Simulation summary

We ran HSE06 on YAuGe [P63mc] and found that its Debye temperature θ_D is 291 K. When it is measured, the Debye temperature is 289 K (calorimetric, T^3 term of the low-temperature specific heat). When RbBi2 [Fd-3m] is calculated with HSE06+D3, the Debye temperature θ_D is 127 K. Experiment gives RbBi2 (Fd-3m) a Debye temperature of 127 K (single crystal, calorimetric, low-temperature specific heat).